Simulation summary

Q: What does GGA-PBE give for NaSb(BF4)F3 (Pmn21)?
A: The density is 2.46 g/cm³, the energy above competing phases is 32 meV/atom and the cohesive energy is 4.48 eV/atom.

Q: What does r2SCAN meta-GGA give for CuAu4 (I4/m)?
A: The magnetic moment is 0.00 μB per atom.

Q: What does an independent-particle absorption spectrum (r²SCAN, shifted to HSE06's gap) give for baddeleyite-type niobium(V) oxynitride (P21/c)?
A: The birefringence at 589 nm is 0.273, the refractive index at 589 nm is 3.11 and the calculated height of the onset of absorption above the band gap is 0.27 eV.

Q: What does r2SCAN meta-GGA give for ThMn2Al2Si (Cmmm) (remark: the magnetic order is undecided)?
A: The largest atomic moment is 3.17 μB, the magnetisation is 0.68 T, the size of the spin polarisation at Fermi level is 47 % and the lead of parallel spins over the best other order is 3.2 meV per magnetic atom.

Q: What does r2SCAN meta-GGA give for BaLaNiRuO6 (F-43m)?
A: The largest atomic moment is 1.69 μB, the magnetisation is 0.47 T and the lead of parallel spins over the best other order is 14 meV per magnetic atom.

Task: estimate the r2SCAN meta-GGA result for hcp Mg (P63/mmc).
Answer: volume 22.6 Å³ per atom
In the lab, Mg (P63/mmc) shows a volume of 23.79 Å³/atom (diffraction).

Task: estimate the r2SCAN meta-GGA result for PbGaBr3 (R3c).
Answer: density 4.69 g/cm³ and cohesive energy 2.75 eV/atom

Task: estimate the GGA-PBE result for Ba2PdWO6 (Fm-3m).
Answer: formation energy -2.15 eV per atom

Q: What does GGA-PBEsol give for Pd7Be (R3)?
A: The volume is 14.0 Å³ per atom.

Q: What does r2SCAN meta-GGA give for LaLu7Ir8 (P4/mmm)?
A: The magnetic moment is 0.00 μB per atom.

Q: What does GGA-PBEsol give for NiAs-type palladium monotelluride ((0001) biaxial strain, ε = +1.5%)?
A: The density of states within about 0.2 eV of the Fermi level is 0.521 states/eV per atom, the mean Fermi velocity is 5.829 10⁵ m/s, the Drude plasma energy (mean over directions) is 6.127 eV, the Drude plasma energy (in the basal plane) is 5.650 eV, the Drude plasma energy (along c) is 6.984 eV and the resistivity times mean free path, ρλ (mean over directions) is 9.396 10⁻¹⁶ Ω m².

Task: estimate the SevenNet-l3i5 (machine-learned potential) result for dibarium nitride (R-3m) (+3% equibiaxial strain in (0001), other strain components zero).
Answer: energy relative to the unstrained cell 11.25 meV/atom and mean in-plane stress, positive in tension 1.579 GPa

Q: What does r2SCAN meta-GGA give for Sc2RuZn5 (Pn-3m)?
A: The density is 6.96 g/cm³, the cohesive energy is 2.98 eV/atom and the states at Fermi level is 0.50 per eV per atom.

Task: estimate the r2SCAN meta-GGA result for KInSbH (P3m1).
Answer: magnetic moment 0.00 μB per atom

Task: estimate the HSE06 hybrid DFT result for K2Se3 (Cmc21).
Answer: calculated least direct gap 1.63 eV

Q: What does VASP (PBEsol) give for 4H-SiC with aluminum and tin doping concentrations of 10^19.5 and 10^19.5 cm^-3, respectively, grown at 2175 °C and anion share 0.5 (remark: in holes, at the solubility limit)?
A: The log10 of the doping limit per cm³ is 20.61.

Q: What does PBE0@PBE give for ordered Mg0.5Zn0.5O (P-4m2) ((100) biaxial strain, ε = +1%)?
A: The calculated smallest direct gap is 4.388 eV.
When Mg0.5Zn0.5O (alloy, P63mc) is measured, the band gap is 4.5 eV (film).

Q: What does GGA-PBEsol give for wurtzite CdS (P63mc) (remark: without LO-TO splitting)?
A: The highest zone-center phonon is 296 cm⁻¹.
Measurements on CdS (F-43m) find a highest zone-centre phonon of 246 cm⁻¹ (film, 4.1 nm, 100 K, in situ resonant Raman).

Q: What does WC give for CuAl3 (P4/mmm)?
A: The density of states within about 0.2 eV of the Fermi level is 0.292 states/eV per atom and the mean Fermi velocity is 10.37 10⁵ m/s.

Task: estimate the PET-OMat-S (machine-learned potential) result for MoCoAgCu (F-43m) (remark: without LO-TO splitting).
Answer: highest zone-center phonon 214 cm⁻¹

Task: estimate the HSE06 hybrid DFT result for Sr2MgH6 (P-3m1).
Answer: calculated least direct gap 4.14 eV

Task: estimate the HSE06 hybrid DFT result for Li3AsSe3 (R3c).
Answer: calculated least direct gap 2.76 eV

Task: estimate the GGA-PBE result for Hf2SiO6 (C2/c).
Answer: density 7.37 g/cm³, energy above competing phases 38 meV/atom and cohesive energy 7.22 eV/atom

Q: What does r2SCAN meta-GGA give for CsTi2As2 (I4/mmm)?
A: The formation energy is -0.84 eV per atom.